Computed values

Calculations on thiospinel Ir₂CuS₄ with r2SCAN meta-GGA yield a ZPE-induced relative change in equilibrium volume of 0.46 % of volume, an equilibrium volume at 300 K of 17.25 Å³/atom, a density at 300 K of 7.92 g/cm³, a bulk modulus K0 in the static approximation of 124 GPa, a bulk modulus (0 K) of 121 GPa and a bulk modulus (300 K) of 119 GPa. Experimentally, it has a volume of 17.05 Å³/atom (295 K, diffraction) and a density of 7.84 g/cm³ (cuproiridisite).
With r2SCAN meta-GGA, we obtain for cubic dimagnesium stannide a ZPE-induced relative change in equilibrium volume of 0.64 % of volume, an equilibrium volume at 300 K of 26.15 Å³/atom, a density at 300 K of 3.54 g/cm³, a bulk modulus K0 in the static approximation of 46 GPa, a bulk modulus (0 K) of 45 GPa and a bulk modulus (300 K) of 43 GPa. As measured, it has a volume of 25.80 Å³/atom (diffraction), a density of 3.6 g/cm³ (300 K) and a bulk modulus of 41.3 GPa (Voigt average from measured stiffnesses).